DFT (PBEsol) gives Pt5AlP in P4/mmm an incompressibility of 250 GPa.
Measurements on KAlSiO4 (P63) find a bulk modulus of 58.6 GPa (powder, synchrotron X-ray diffraction to 6.1 GPa at room temperature). r2SCAN+rVV10 predicts that KAlSiO4 in R-3m has an incompressibility of 74 GPa.
r2SCAN+rVV10 gives aluminum oxybromide in Pmmn an incompressibility of 54 GPa.
When MgGeO3 (R-3) is measured, the bulk modulus is 180 GPa (single crystal, high-pressure single-crystal X-ray diffraction). PET-OMAD-S (machine-learned potential) gives ilmenite-type magnesium metagermanate in R-3 (at 8 GPa) an incompressibility of 210 GPa.
r2SCAN meta-GGA gives LaAuSn in P63mc an incompressibility of 74 GPa.
PET-OMAD-S (machine-learned potential) gives Hg2SeTe in R3m an incompressibility of 44 GPa.
In the lab, CdF2 (Fm-3m) shows a bulk modulus of 105.4 GPa (adiabatic). PET-OMAD-S (machine-learned potential) predicts that cubic cadmium fluoride has an incompressibility of 106 GPa.
As measured, unstrained AlSb (zincblende, F-43m) has a bulk modulus of 58 GPa. DFT (PBEsol) predicts that zinc-blende aluminum antimonide (-1.5% uniaxial strain along [110]) has an incompressibility of 56 GPa.
r2SCAN meta-GGA gives Ni3US4 in Pm-3n an incompressibility of 108 GPa.
As measured, NaI (Fm-3m) at ambient pressure has a bulk modulus of 16.1 GPa (295 K, average of room-temperature measurements in Landolt-Börnstein). DFT (PBE) gives sodium iodide in Fm-3m (at 2 GPa) an incompressibility of 24 GPa.
PET-OMAD-S (machine-learned potential) predicts that cubic lithium bismuthide has an incompressibility of 28 GPa.
r2SCAN meta-GGA predicts that Pt2InSbS2 in P21 has an incompressibility of 121 GPa.
PET-OMAD-S (machine-learned potential) predicts that γ''-NbNi3 has an incompressibility of 211 GPa.
GFN1-xTB (tight binding) gives Ga2PAs in R-3m an incompressibility of 74 GPa.
r2SCAN meta-GGA predicts that HfNiGe in P63mc has an incompressibility of 157 GPa.
DFT (PBEsol) predicts that defect chalcopyrite cadmium gallium telluride has an incompressibility of 31 GPa.
When BaSe (Fm-3m) is measured, the bulk modulus is 43 GPa (high-pressure x-ray diffraction). DFT-LDA gives rock-salt barium selenide an incompressibility of 44 GPa.
DFT (PBEsol) predicts that SrMg2N2 in P-3m1 (+0.8% biaxial strain in the (0001) plane) has an incompressibility of 94 GPa.
In the lab, SrTe (Fm-3m) shows a bulk modulus of 39.5 GPa (powder). DFT (PBEsol) predicts that rock-salt SrTe in Fm-3m has an incompressibility of 36 GPa.
DFT-LDA predicts that InBSb2 in P-4m2 has an incompressibility of 68 GPa.
EAM (force field) predicts that MoTaW2 in P4/mmm has an incompressibility of 265 GPa.
r2SCAN meta-GGA gives Pd6PtHg2Tl in Cmmm an incompressibility of 150 GPa.
r2SCAN meta-GGA predicts that U6Be2Al in P6/mmm has an incompressibility of 154 GPa.
DFT (PBEsol) gives KLiS in P4/nmm an incompressibility of 31 GPa.
r2SCAN meta-GGA predicts that Mg5RhPt4 in P4/mmm (no spin) has an incompressibility of 134 GPa.
In the lab, GaN (wurtzite, P63mc) shows a bulk modulus of 203 GPa. DFT (PBEsol) predicts that zinc-blende gallium nitride has an incompressibility of 188 GPa.
r2SCAN+rVV10 gives TlTaO4 in I41md an incompressibility of 198 GPa.
r2SCAN+rVV10 gives Si2B3O4S3 in C2/m an incompressibility of 56 GPa.
In the lab, Li (Im-3m) shows a bulk modulus of 11.6 GPa (bcc, 298 K). PET-MAD-S 1.6 (machine-learned potential) predicts that lithium in Im-3m has an incompressibility of 12 GPa.
DFT (PBEsol) gives chalcopyrite lithium gallium telluride an incompressibility of 30 GPa.
r2SCAN meta-GGA gives Ti4VOs2Cu in P4/mmm (no spin) an incompressibility of 200 GPa.
r2SCAN meta-GGA gives delafossite copper tantalum nitride in R-3m an incompressibility of 220 GPa.